DFT-r2SCAN gives N3 Na3 W1 (Cc) (remark: without LO-TO splitting) a maximum zone-center phonon frequency (no LO-TO splitting) of 1001 cm⁻¹.
DFT-r2SCAN gives CaMgAsH (P3m1) (remark: without LO-TO splitting) a maximum zone-center phonon frequency (no LO-TO splitting) of 1157 cm⁻¹.
PET-OMAD-S (machine-learned potential) gives ilmenite-type MgSnO3 (R-3) (remark: without LO-TO splitting) a maximum zone-center phonon frequency (no LO-TO splitting) of 610 cm⁻¹.
PET-OMat-S (machine-learned potential) predicts that WTi3Si4 (Pm) (remark: without LO-TO splitting) has a maximum zone-center phonon frequency (no LO-TO splitting) of 452 cm⁻¹.
SevenNet-l3i5 (machine-learned potential) gives TaMoCAs (P3m1) (remark: without LO-TO splitting) a maximum zone-center phonon frequency (no LO-TO splitting) of 610 cm⁻¹.
DFT-PBEsol gives indium monophosphide (+2% uniaxial strain along [111]) (remark: without LO-TO splitting) a maximum zone-center phonon frequency (no LO-TO splitting) of 293 cm⁻¹. When unstrained InP (zinc blende, F-43m) is measured, the highest zone-centre phonon is 305 cm⁻¹ (single crystal, 300 K, Raman scattering).
SevenNet-0 (machine-learned potential) predicts that Ba2 Cu1 Se3 (P-6) (remark: without LO-TO splitting) has a maximum zone-center phonon frequency (no LO-TO splitting) of 247 cm⁻¹.
PET-OMat-S+D3(BJ) (machine-learned potential) predicts that Mo2 O11 Ta1 V1 (R3m) (remark: without LO-TO splitting) has a maximum zone-center phonon frequency (no LO-TO splitting) of 993 cm⁻¹.
DFT-PBEsol predicts that B2 ScRu (Pm-3m) (-1% biaxial strain in the (001) plane) (remark: without LO-TO splitting) has a maximum zone-center phonon frequency (no LO-TO splitting) of 224 cm⁻¹.
DFT-r2SCAN gives Bi1 Cs1 Ge2 O6 (Pm) (remark: without LO-TO splitting) a maximum zone-center phonon frequency (no LO-TO splitting) of 892 cm⁻¹.
PET-OMAD-S (machine-learned potential) gives Al1 N3 Sc1 Y1 (P3m1) (remark: without LO-TO splitting) a maximum zone-center phonon frequency (no LO-TO splitting) of 675 cm⁻¹.
r2SCAN+rVV10 gives antifluorite sodium monoxide (remark: without LO-TO splitting) a maximum zone-center phonon frequency (no LO-TO splitting) of 306 cm⁻¹.
DFT-r2SCAN gives In1 N2 Sc1 (R-3m) (remark: without LO-TO splitting) a maximum zone-center phonon frequency (no LO-TO splitting) of 598 cm⁻¹.
PET-OMAD-S (machine-learned potential) gives tetragonal PbTiO3 (P4mm) (at 20 GPa) (remark: without LO-TO splitting) a maximum zone-center phonon frequency (no LO-TO splitting) of 600 cm⁻¹. When PbTiO3 (tetragonal perovskite, P4mm) at ambient pressure is measured, the highest zone-centre phonon is 626.8 cm⁻¹ (ceramic, 300 K, unpolarised Raman).
PET-OMat-S (machine-learned potential) predicts that Al2 Ta3 Ti3 (R32) (remark: without LO-TO splitting) has a maximum zone-center phonon frequency (no LO-TO splitting) of 299 cm⁻¹.
DFT-r2SCAN predicts that magnesium dithiocyanate (C2/m) (remark: without LO-TO splitting) has a maximum zone-center phonon frequency (no LO-TO splitting) of 2190 cm⁻¹.
DFT-PBEsol gives Al1 As1 Ga1 Sb1 (R3m) (-2% biaxial strain in the (10-10) plane) (remark: without LO-TO splitting) a maximum zone-center phonon frequency (no LO-TO splitting) of 337 cm⁻¹.
PET-OMat-S (machine-learned potential) gives C2 Si1 Ti1 (P-4m2) (remark: without LO-TO splitting) a maximum zone-center phonon frequency (no LO-TO splitting) of 732 cm⁻¹.
PET-OMat-S (machine-learned potential) gives C1 P1 Zr2 (P-3m1) (remark: without LO-TO splitting) a maximum zone-center phonon frequency (no LO-TO splitting) of 498 cm⁻¹.
DFT-PBEsol predicts that Al2 Nb1 Ta1 (Fm-3m) (on the lattice of TaNbMo2) (remark: without LO-TO splitting) has a maximum zone-center phonon frequency (no LO-TO splitting) of 302 cm⁻¹.
DFT-r2SCAN predicts that γ-trigermanium tetranitride (remark: without LO-TO splitting) has a maximum zone-center phonon frequency (no LO-TO splitting) of 853 cm⁻¹. In experiments on Ge3N4 (Fd-3m), the highest zone-centre phonon is 856 cm⁻¹ (powder, Raman spectroscopy).
r2SCAN+rVV10 predicts that Br2 Cl2 Ge1 Rb2 (I4/mmm) (remark: without LO-TO splitting) has a maximum zone-center phonon frequency (no LO-TO splitting) of 206 cm⁻¹.
DFT-r2SCAN gives Ge1 Pd1 Ru1 (F-43m) (remark: without LO-TO splitting) a maximum zone-center phonon frequency (no LO-TO splitting) of 251 cm⁻¹.
DFT-PBEsol predicts that C1 Hf1 N1 Ti1 (P3m1) (remark: without LO-TO splitting) has a maximum zone-center phonon frequency (no LO-TO splitting) of 721 cm⁻¹.